With r2SCAN, we obtain for wurtzite GaN (space group P63mc) a volume of 11 Å³ per atom. In the lab, it shows a volume of 11.52 Å³/atom (diffraction).